{"formula": "tetragonal strontium cobalt tungstate", "xc": "r2SCAN", "remark": "not the ground state", "lattice parameter a [Å]": 5.504, "c-axis lattice parameter [Å]": 8.153, "mass per unit volume [g/cm^3]": 6.912, "average nearest-neighbor distance [Å]": 2.068, "shortest interatomic distance [Å]": 1.918, "observed": "a = 5.583, c = 7.977 Å (295 K, synchrotron X-ray and neutron powder diffraction)"}
{"formula": "Al2TiO5 (aluminium titanate)", "sg": "No. 36", "xc": "r2SCAN", "mean phonon frequency ⟨ω⟩ for Al atoms [1/cm]": 406, "mean phonon frequency ⟨ω⟩ for Ti atoms [1/cm]": 351, "mean phonon frequency ⟨ω⟩ for O atoms [1/cm]": 491}
{"formula": "Ca3Pd2Zn2As4", "sg": "No. 164", "xc": "r2SCAN", "DOS(E_F) [per eV per atom]": 0.36}
{"formula": "TaZn7", "sg": "No. 225", "xc": "PET-OMat-S (machine-learned potential)", "lowest q = 0 optical phonon frequency ν_opt (minus sign if imaginary) [1/cm]": -59.84}
{"formula": "KNaNi2O4", "sg": "P21/c", "xc": "r2SCAN+U", "mass per unit volume [g/cm^3]": 4.71, "E_compound − E_competing phases [meV atom⁻¹]": 41}
{"formula": "Nb5AlSn2", "sg": "No. 140", "xc": "r2SCAN", "CIELAB lightness": 78, "CIELAB a* (+ red, − green)": -1, "CIELAB b*": 2, "C*_ab": 2}
{"formula": "RhZn2Ge2", "sg": "C2/m", "xc": "r2SCAN", "V/N [Å³/atom]": 15.9}
{"formula": "K2InCrF6", "sg": "No. 59", "xc": "r2SCAN+U", "E_f [eV per atom]": -2.82}
{"formula": "Ge2O3(SO4)", "sg": "No. 31", "case": "(010) surface plane, top layer O (out of 3 O), then S, 2 O (out of 3 O) and O", "xc": "r2SCAN+rVV10", "specific surface energy [J/m²]": 0.11}
{"formula": "Ag2HfGeO5", "sg": "No. 14", "xc": "r2SCAN", "V/N [Å³/atom]": 13.2}
{"formula": "SrCuPS4", "sg": "No. 82", "xc": "r2SCAN+rVV10 and r2SCAN", "remark": "signs depend on the cell's orientation", "piezoelectric polarisation per unit strain, e14 [C m⁻²]": -0.08, "piezoelectric polarisation per unit strain, e15 [C m⁻²]": 0.02, "piezoelectric polarisation per unit strain, e31 [C m⁻²]": -0.43, "piezoelectric polarisation per unit strain, e36 [C m⁻²]": -0.77}
{"formula": "Sb2OSeS", "sg": "C2/m", "xc": "r2SCAN+rVV10", "exfoliation energy [meV/Å²]": 24.7, "energy per atom required to isolate a layer from the bulk [meV atom⁻¹]": 103, "single-layer ionization energy (IE) [eV]": 5.38}